First-principles data

compound & space group & system & theory & remark & result & observed \\
\hline
In2SnTeO8 & Cmmm & at 6 GPa & GGA-PBEsol & - & average volume per atom 12.0 Å^3/atom & - \\
monoclinic Pb$_{2}$ZrTiO$_{6}$ (PZT 50/50) & No. 8 & (010)-oriented surface, top layer a half layer of O, then Pb$_{2}$ZrTiO$_{2}$, from the bulk band edges & r²SCAN & - & E$_{vac}$ − E$_{VBM}$ 6.42 eV & - \\
tetragonal Ba1 Ga1 Sr1 & No. 107 & - & r²SCAN+rVV10 & - & width of the photon-energy range with hyperbolic dispersion 0.00 eV; avg. Im ε$_{inter}$ for λ from 800 to 2500 nm 29 & - \\
monoclinic N6 Ta1 Ti5 & No. 12 & - & r²SCAN & - & R at λ = 450 nm 45 %; R at λ = 550 nm 82 %; R at λ = 633 nm 89 %; R at λ = 650 nm 90 % & - \\
monoclinic Hf1 Na2 Pa2 Se6 & No. 12 & - & r²SCAN+rVV10 & - & absolute value of the spin moment μ$_{S}$ at the Pa site (SOC included) 1.04 Bohr magnetons; absolute value of the spin moment μ$_{S}$ at the Hf site (SOC included) 0.36 Bohr magnetons & - \\
tetragonal Cu1 F6 Na1 Pd1 & No. 102 & - & r²SCAN+U & - & Cu quadrupolar coupling constant C$_{Q}$ (absolute value) 142 MHz; highest pure quadrupole resonance frequency of copper 71.0 MHz & - \\
orthorhombic In3 Mg3 Zr2 & No. 47 & - & r²SCAN & - & reflectance dip wavelength 400 nm; reflectance R(λ$_{dip}$) 43 % & - \\
orthorhombic Cu1 Rh2 W1 & No. 59 & - & r²SCAN & - & ε″ (interband, 0.5 eV) 64; ε″ (interband, 0.75 eV) 63; ε″ (interband, 1 eV) 37; ε″ (interband, 1.25 eV) 37; ε″ (interband, 1.5 eV) 31; ε″ (interband, 2 eV) 35 & - \\
CaZrF6 & C2/m & - & GGA-PBEsol & without LO-TO splitting & highest-frequency Γ mode without LO–TO splitting 621 cm⁻¹ & CaZrF6 (Fm-3m): highest zone-centre phonon 637 cm⁻¹ (powder, 295 K, micro-Raman) \\
orthorhombic LaGaO3 & Pnma & interstitial H, in the growth that favours it most & r²SCAN with HSE06 band edges & - & E$_{form}$ at the VBM (q = +1) -1.17 eV; E$_{form}$ at the VBM (q = -1) 7.16 eV & - \\
Rb2HgO2 & I4/mmm & (101) surface, ending in Rb over O, from the bulk band edges & r²SCAN & - & surface electron affinity 0.70 eV & - \\
tetragonal Au5 Cu1 Zn4 & No. 123 & - & r²SCAN & - & DOS at the Fermi level (SOC included) 0.25 per eV per atom & - \\
rhombohedral Al3 Mg2 Mn1 S8 & No. 166 & - & r²SCAN & - & average phonon frequency of the Mg atoms 268 cm⁻¹; average phonon frequency of the Mn atoms 192 cm⁻¹; average phonon frequency of the Al atoms 268 cm⁻¹; average phonon frequency of the S atoms 250 cm⁻¹ & - \\
tetragonal Co8 Nb1 & No. 139 & - & r²SCAN & - & volume-normalized absorption cross section of a small nanosphere in water (400–700 nm) 9.9 μm²/μm³; volume-normalized absorption cross section of a small nanosphere in water (700–1350 nm) 3.6 μm²/μm³ & - \\
rhombohedral Ca1 S1 Se1 Sr1 & No. 160 & - & r²SCAN+rVV10 & - & average electron effective mass 0.41 mₑ & - \\
Fm-3m RbF (100) with a P6$_{3}$/mmc VP (10-10) overlayer & - & - & r²SCAN+rVV10 & this method failed a lab check: work of separation & interface separation energy 0.21 J m⁻² & - \\
CeEr3S6 & P21/m & at 300 K & r²SCAN & - & median mean free path (MFP) of heat-conducting phonons 39 nm; median speed of heat-carrying phonons 2.2 km/s; median lifetime of the phonons responsible for heat conduction 18 ps & - \\
monoclinic Ba1 Be1 N3 Pu1 & No. 11 & - & r²SCAN & - & avg. Bader vol. (Ba) 25.2 Å3; avg. Bader vol. (Be) 1.6 Å3; avg. Bader vol. (Pu) 16.1 Å3; avg. Bader vol. (N) 16.5 Å3 & - \\
Sr3Al3TaSi2O14 & P321 & neutral Ta vacancy, Ta-rich & r²SCAN & - & formation energy of the unrelaxed defect 19.81 eV; change in total magnetic moment 3 Bohr magnetons & - \\
HgCdS2 & Pmn21 & F on S's site, site 2a at 0 0.42 0.12 & HSE & - & ε(+/0) − E$_{v}$ 1.24 eV; E$_{c}$ − ε(+/0) 0.00 eV & - \\
tetragonal H4 N2 Yb1 & No. 141 & - & r²SCAN & - & number of electrons in occupied 1s states per H atom 0.4; occupied H 1s band centre relative to E$_{F}$ -9.42 eV & - \\
Zn2TeSe & R3m & holes & HSE06 with spin–orbit coupling & - & Seebeck coefficient at 600 K and a carrier concentration of 1e+18 cm⁻³ 483 uV/K; Seebeck coefficient at 600 K and a carrier concentration of 1e+19 cm⁻³ 290 uV/K; Seebeck coefficient at 600 K and a carrier concentration of 1e+20 cm⁻³ 132 uV/K; Seebeck coefficient at 600 K and a carrier concentration of 1e+21 cm⁻³ 47 uV/K & - \\
tetragonal Cd1 Pt4 Th5 & No. 83 & - & HSE & - & bulk modulus calculated with the HSE06 hybrid functional 115 GPa; shear modulus (HSE06) 22 GPa; Young's modulus calculated with HSE06 62 GPa & - \\
monoclinic C$_{13}$H$_{20}$O$_{4}$ & No. 5 & - & r²SCAN+rVV10 shifted to the HSE06 gap & - & lowest photon energy with direct absorption coefficient α$_{dir}$ ≥ 1 μm⁻¹ 6.63 eV; calculated E$_{onset}$ − E$_{g}$ 0.04 eV; lowest photon energy with direct absorption coefficient α$_{dir}$ ≥ 10 μm⁻¹ 7.48 eV; α$_{direct}$ at λ = 589 nm 0.00 per μm; ideal PCE at 0.5 μm absorber thickness (direct transitions only) 0.0 % & - \\
orthorhombic Bi1 Mo1 O4 & No. 30 & - & r²SCAN+U and HSE06 & - & electronic contribution to the dielectric constant 6.82; ionic contribution to the dielectric constant 55.1; refractive index (RI) 2.61; refractive index anisotropy (Δn) 0.266; R (below E$_{g}$) 0.199; α$_{el}$ 12.4 Å³ per formula unit & - \\
tetragonal Ga1 In1 Mg4 & No. 123 & - & r²SCAN & - & width of the photon-energy range with hyperbolic dispersion 0.00 eV; avg. Im ε$_{inter}$ for λ from 800 to 2500 nm 20 & - \\
La-123 (La-123) & - & - & r²SCAN & - & ⟨q$_{Bader}$⟩(Ba) 1.56 e; ⟨q$_{Bader}$⟩(La) 2.12 e; ⟨q$_{Bader}$⟩(Cu) 1.11 e; ⟨q$_{Bader}$⟩(O) -1.22 e & - \\
tetragonal Co4 Fe1 Ir1 & No. 123 & - & r²SCAN & - & bulk modulus B 216 GPa & - \\
orthorhombic Sb4 Sc3 Y1 & No. 65 & - & r²SCAN+rVV10 & - & average volume per atom 26.3 Å^3/atom & - \\
tetragonal Ba1 Sr1 Te2 & No. 123 & +2% uniaxial strain along [001] & M06 & - & calculated direct band gap 3.071 eV & - \\
trigonal C2 Cd1 Ge3 & No. 156 & at 5 GPa & DFT-LDA & - & lowest ω$_{opt}$(Γ) (< 0 if imaginary) 63.49 cm⁻¹ & - \\
tetragonal As1 Ga2 Sb1 & No. 122 & - & r²SCAN+rVV10 and r²SCAN & - & centre of the most intense infrared absorption band 258 cm⁻¹; intensity of the strongest infrared line 253 km/mol; combined IR intensity of all vibrational modes 587 km/mol; maximum polar-mode LO frequency ω$_{LO}$ 270 cm⁻¹ & - \\